DFT results

- HfTi3 (P4/mmm, #123): r2SCAN meta-GGA lowest q = 0 optical phonon frequency ν_opt (minus sign if imaginary) 107.6 cm^-1
- molybdenum trifluoride (R-3c, #167): r2SCAN meta-GGA volumetric mass density 4.47 g/cm3, formation energy ΔE_cp relative to the most competing phases -123 meV per atom, atomisation energy per atom 4.66 eV/atom [measured: density 4.64 g/cm³ (VF3 type, rhombohedral, powder, directly observed density, not X-ray)]
- AlInSb2 (P-4m2): PET-OMAD-S (machine-learned potential) polycrystalline transverse sound velocity 2.174 km s⁻¹, Debye temperature from elastic constants 227.8 K
- EuScF5 (Immm, #71): r2SCAN meta-GGA (remark: the magnetic order is undecided) largest site-resolved magnetic moment 6.72 Bohr magnetons, magnetization 0.66 T, energy by which FM order is favored over the best competing order 0.0 meV per magnetic atom
- alpha-hafnium: DFT (PBEsol) stiffness matrix element C13 74.11 GPa, stiffness matrix element C33 206.4 GPa, stiffness matrix element C44 51.82 GPa, Poisson's ratio (Hill) 0.289, polycrystalline P-wave velocity 3.719 km s⁻¹, polycrystalline transverse sound velocity 2.026 km s⁻¹ [measured: C13 66 GPa (experimental value quoted from Landolt-Börnstein), C33 196.9 GPa (single crystal, 298 K), C44 55.7 GPa, Poisson's ratio 0.289 (hcp), longitudinal speed of sound 3.67 km/s (298 K), transverse speed of sound 2000 m/s, or 2 km/s (hcp)]
- Ti3VCN3 (P4mm, #99): r2SCAN meta-GGA volumetric mass density 5.482 g/cm3, average nearest-neighbor distance ⟨d_NN⟩ 2.068 Å, cell length a 2.988 Å, c 8.435 Å, mean distance d_avg of the 6 nearest atoms from the V site 2.106 Å
- BeBCN3 (P2_1, #4): r2SCAN meta-GGA formation energy ΔE_cp relative to the most competing phases 40 meV per atom
- TaRhCo2 (P4/mmm): DFT-LDA formation energy per atom -0.4 eV/atom
- rhombohedral perovskite lanthanum aluminate: DFT (PBE) hole effective mass m_h* harmonically averaged over directions 1.662 mₑ
- CsPH2 (Amm2, #38): derived from G0W0 with the Bethe-Salpeter equation (from r2SCAN) computed distance of the optical gap E_opt from 3.1 eV 0.09 eV
- VTc2Ge (Fm-3m, #225): r2SCAN meta-GGA B_0 265 GPa
- B4 zinc oxide: DFT (PBEsol) lowest q = 0 optical phonon frequency ν_opt (minus sign if imaginary) 94.81 cm^-1, isotropic average of the lattice thermal conductivity tensor at 300 K 48.02 W m-1 K-1, phonon thermal conductivity κ_ph in the plane normal to c at 300 K 45.59 W m-1 K-1, κ_L,c(300 K) 52.90 W m-1 K-1, orientation-averaged phonon thermal conductivity at 300 K for isotopically pure material 53.33 W m-1 K-1 [measured: thermal conductivity 60 W/(m K) (wurtzite, 300 K), thermal conductivity 60 W/(m K) (wurtzite, in the basal plane), thermal conductivity 54 W/(m K) (single crystal, along c, 300 K)]
- potassium yttrium carbonate (P312, #149): r2SCAN meta-GGA volumetric mass density 2.91 g/cm3, formation energy ΔE_cp relative to the most competing phases 33 meV per atom, atomisation energy per atom 6.01 eV/atom
- CdZnS2 (P-4m2, #115): DFT-LDA average electron effective mass 0.14 mₑ
- Heusler Co2MnSi (Fm-3m): DFT (PBEsol) phonon-limited electrical resistivity at 300 K in the lowest-resistivity direction 10.57 μΩ-cm, average phonon-limited current spin polarization 100 %, magnitude of the mean spin polarization P of the phonon-limited conductivity 100 %, maximum spin polarization of the phonon-limited current over all directions 100 %
- Ca2Bi (I4/mmm, #139): DFT-LDA volume per atom 31 Å³ per atom [measured: volume 30.71 Å³/atom (diffraction)]
- SrEu(CO3)2 (Pm, #6): r2SCAN meta-GGA (remark: the magnetic order is undecided) total magnetic moment per atom 0.7 Bohr magnetons per atom
- TiS (P63/mmc): r2SCAN meta-GGA volumetric mass density 4.48 g/cm3, formation energy ΔE_cp relative to the most competing phases 65 meV per atom, atomisation energy per atom 5.40 eV/atom, N(E_F) 0.71 per eV per atom [measured: density 4.57 g/cm³ (x-ray)]
- WMo2VS8 (P3m1, #156), +2% uniaxial strain along [11-20]: PBE+D3(BJ) volume per atom 17 Å³ per atom
- Hf2ZrSnO8 (I-42m): DFT (PBEsol) low-frequency dielectric constant 85
- WMoSe4 (Pmmn, #59), freestanding sheet, 2 layers: PET-OMAD-S+D3(BJ) (machine-learned potential) cleavage energy E_cl 0.9 J/m^2
- HfTiSi2 (P4/mmm, #123): RPBE computed electronic band gap 0.0 eV
- wurtzite aluminum nitride, +0.75% uniaxial strain along [11-20]: DFT (PBEsol) volume per atom 11 Å³ per atom [measured: unstrained AlN (P63mc): volume 10.43 Å³/atom (diffraction)]
- MgZn3O4 (Pm-3m, #221): DFT-LDA excess enthalpy over a mechanical mixture of Fm-3m MgO and Fm-3m ZnO -6.971 meV per atom